Computed values

According to r²SCAN+U, CsCr(PO4)2 (space group C2/m) has a hull distance of 99 meV per atom, an electronic density of states at the Fermi level N(EF) of 0.20 per eV per atom, a bare Sommerfeld coefficient of 5.5 mJ/(mol K²) and a D_calc of 3.44 g/cm³.
According to PET-MAD, harmonic, on a structure that the potential relaxed and DFT didn't, ZrRuP2 (space group Pbcn, #60) has a MLIP ratio of the top to the bottom of the first phonon gap (1 if gapless) of 1.04, a ZPE (MLIP) of 43.9 meV per atom and a vibrational entropy at 298 K by a learned potential of 103.6 J/(mol K).
According to r²SCAN+rVV10, Hg2ReF6 (space group Cmmm) has a hull distance of 8 meV per atom, a cohesive energy (E_coh) of 3.55 eV per atom, an electronic density of states at the Fermi level N(EF) of 0.15 per eV per atom, a bare Sommerfeld coefficient of 3.06 mJ/(mol K²), a D_calc of 8.05 g/cm³ and a heat of formation with spin-orbit effects included of -1.892 eV per atom.
At the DFT (r2SCAN) level, Sr2PdGa4Ge3 (space group P-4m2, #115) shows a hull distance of 78 meV per atom, a cohesive energy (E_coh) of 3.53 eV per atom, an electronic density of states at the Fermi level N(EF) of 0.29 per eV per atom, a bare Sommerfeld coefficient of 6.8 mJ/(mol K²) and a D_calc of 6.11 g/cm³.
At the r²SCAN+rVV10 level, Ca3As2P (space group P-62m) shows a 50 K vibrational entropy of 14.4 J/(mol K), a 100 K vibrational entropy of 57.6 J/(mol K), a 200 K vibrational entropy of 135.0 J/(mol K), a 298 K vibrational entropy of 189.0 J/(mol K), a 600 K vibrational entropy of 289.8 J/(mol K) and a 1000 K vibrational entropy of 365.4 J/(mol K).
At the PBEsol+DMFT level, ScNb2Mn3 (space group P4/mmm, #123) (remark: doubtful: the result may owe much to the strain of another method's geometry) shows a linear specific heat coefficient γ of 30.552 mJ/(mol K²).
Measurements on Cu2GeS3 (Cc) find a heat capacity of 151 J/(mol K) (300 K). At the DFT (r2SCAN) level, monoclinic Cu2GeS3 shows a heat capacity at constant volume (50 K) of 39.0 J/(mol K), a heat capacity at constant volume (100 K) of 79.8 J/(mol K), a heat capacity at constant volume (200 K) of 121.2 J/(mol K), a heat capacity at constant volume (298 K) of 135.6 J/(mol K), a heat capacity at constant volume (600 K) of 145.8 J/(mol K) and a heat capacity at constant volume (1000 K) of 148.2 J/(mol K).
According to r²SCAN+rVV10, CuS2O6F2 (space group P-1, #2) has a heat capacity at constant volume (50 K) of 43 J/(mol K), a heat capacity at constant volume (100 K) of 88 J/(mol K), a heat capacity at constant volume (200 K) of 143 J/(mol K), a heat capacity at constant volume (298 K) of 179 J/(mol K), a heat capacity at constant volume (600 K) of 234 J/(mol K) and a heat capacity at constant volume (1000 K) of 257 J/(mol K).
At the r²SCAN+rVV10 level, Ba3Sc2Bi4 (space group C2/m, #12) shows a heat capacity at constant volume (50 K) of 135.9 J/(mol K), a heat capacity at constant volume (100 K) of 188.1 J/(mol K), a heat capacity at constant volume (200 K) of 213.3 J/(mol K), a heat capacity at constant volume (298 K) of 219.6 J/(mol K), a heat capacity at constant volume (600 K) of 223.2 J/(mol K) and a heat capacity at constant volume (1000 K) of 224.1 J/(mol K).
According to DFT (r2SCAN), YTi2Ru3 (space group P4/mmm, #123) has a hull distance of 53 meV per atom, a cohesive energy (E_coh) of 6.01 eV per atom, an electronic density of states at the Fermi level N(EF) of 0.32 per eV per atom, a bare Sommerfeld coefficient of 4.50 mJ/(mol K²) and a D_calc of 8.43 g/cm³.
Experimentally, PtTe2 (P-3m1) has a heat capacity of 75.12 J/(mol K) (298.15 K, adiabatic calorimetry) and a standard entropy of 120.9 J/(mol K) (single crystal, 298 K). According to DFT (PBEsol), PtTe2 (space group Pa-3, #205) has a lowest ω_opt(Γ) (< 0 if imaginary) of 48.59 cm^-1, a CP(T = 300 K) of 74.13 J/(mol K) and a S_298.15 of 134.64 J/(mol K).
At the DFT (r2SCAN) level, NiRh4Zn3 (space group Pmmm, #47) shows a hull distance of 32 meV per atom, a cohesive energy (E_coh) of 4.15 eV per atom, an electronic density of states at the Fermi level N(EF) of 0.61 per eV per atom, a bare Sommerfeld coefficient of 11.44 mJ/(mol K²) and a D_calc of 10.55 g/cm³.
According to r²SCAN, harmonic, LiPd6Te (space group I4/mmm, #139) has an upper-to-lower edge frequency ratio of the lowest phonon band gap (r2SCAN, 1 if no gap) of 1.53, a ZPVE (r²SCAN) of 28.6 meV per atom and a r2SCAN vibrational entropy at 298 K of 290.4 J/(mol K).
At the DFT (r2SCAN) level, BaNiZn3 (space group Cmcm) shows a hull distance of 70 meV per atom, a cohesive energy (E_coh) of 2.39 eV per atom, an electronic density of states at the Fermi level N(EF) of 0.39 per eV per atom, a bare Sommerfeld coefficient of 4.60 mJ/(mol K²) and a D_calc of 6.66 g/cm³.
According to DFT (r2SCAN), V3Zn2 (space group I4/mmm, #139) has a hull distance of 0.0 meV per atom, a cohesive energy (E_coh) of 3.48 eV per atom, an electronic density of states at the Fermi level N(EF) of 0.64 per eV per atom, a bare Sommerfeld coefficient of 7.55 mJ/(mol K²) and a D_calc of 6.87 g/cm³.
At the PET-MAD, harmonic, on a structure that the potential relaxed and DFT didn't level, CaIr5Si3 (space group P63/m, #176) shows a MLIP ratio of the top to the bottom of the first phonon gap (1 if gapless) of 1.23, a ZPE (MLIP) of 38.5 meV per atom and a vibrational entropy at 298 K by a learned potential of 270.9 J/(mol K).
At the DFT (r2SCAN) level, Co3Al3Si4 (space group Im-3m) shows a heat capacity at constant volume (50 K) of 22 J/(mol K), a heat capacity at constant volume (100 K) of 91 J/(mol K), a heat capacity at constant volume (200 K) of 181 J/(mol K), a heat capacity at constant volume (298 K) of 214 J/(mol K), a heat capacity at constant volume (600 K) of 240 J/(mol K) and a heat capacity at constant volume (1000 K) of 246 J/(mol K).
According to DFT (r2SCAN), Y5PtGa2 (space group Pbam, #55) has a hull distance of 50 meV per atom, a cohesive energy (E_coh) of 4.73 eV per atom, an electronic density of states at the Fermi level N(EF) of 0.64 per eV per atom, a bare Sommerfeld coefficient of 12.00 mJ/(mol K²), a D_calc of 6.30 g/cm³ and a heat of formation with spin-orbit effects included of -0.731 eV per atom.
According to r²SCAN+rVV10, a-Si0.514B0.486:H (28 at.% H, ρ = 2.081 g/cm³) (remark: a learned potential made the glass) has a vibrational entropy S_vib at 300 K of 1.37 k_B per atom and a ZPE of 135 meV per atom.
According to r²SCAN+rVV10, Rb4Pu3ZrS8 (space group R-3m) has a hull distance of 17 meV per atom, a cohesive energy (E_coh) of 4.71 eV per atom, an electronic density of states at the Fermi level N(EF) of 0.54 per eV per atom, a bare Sommerfeld coefficient of 20.3 mJ/(mol K²), a D_calc of 5.42 g/cm³ and a heat of formation with spin-orbit effects included of -1.876 eV per atom.
Experiment gives V6O13 (C2/m) a density of 3.9 g/cm³ (monoclinic). According to r²SCAN+U, V6O13 (space group C2/m, #12) has a hull distance of 0.0 meV per atom, an electronic density of states at the Fermi level N(EF) of 0.10 per eV per atom, a bare Sommerfeld coefficient of 4.4 mJ/(mol K²) and a D_calc of 3.92 g/cm³.
According to PET-OMAD-S (machine-learned potential), BaCuAs (space group P63/mmc) has a lowest ω_opt(Γ) (< 0 if imaginary) of 67.32 cm^-1, a linear CTE α_avg (300 K) of 14.29 ppm/°C, a macroscopic Grüneisen parameter at 300 K of 1.384, a CP(T = 300 K) of 74.01 J/(mol K) and a S_298.15 of 125.40 J/(mol K).
At the DFT (r2SCAN) level, SrPd2SbAs (space group P4/nmm, #129) shows a hull distance of 0.0 meV per atom, a cohesive energy (E_coh) of 3.93 eV per atom, an electronic density of states at the Fermi level N(EF) of 0.44 per eV per atom, a bare Sommerfeld coefficient of 5.25 mJ/(mol K²), a D_calc of 7.58 g/cm³ and a heat of formation with spin-orbit effects included of -0.846 eV per atom.
At the DFT (r2SCAN) level, LaNi2AsP (space group P4/nmm, #129) shows a hull distance of 70 meV per atom, a cohesive energy (E_coh) of 4.88 eV per atom, an electronic density of states at the Fermi level N(EF) of 0.37 per eV per atom, a bare Sommerfeld coefficient of 4.40 mJ/(mol K²) and a D_calc of 7.44 g/cm³.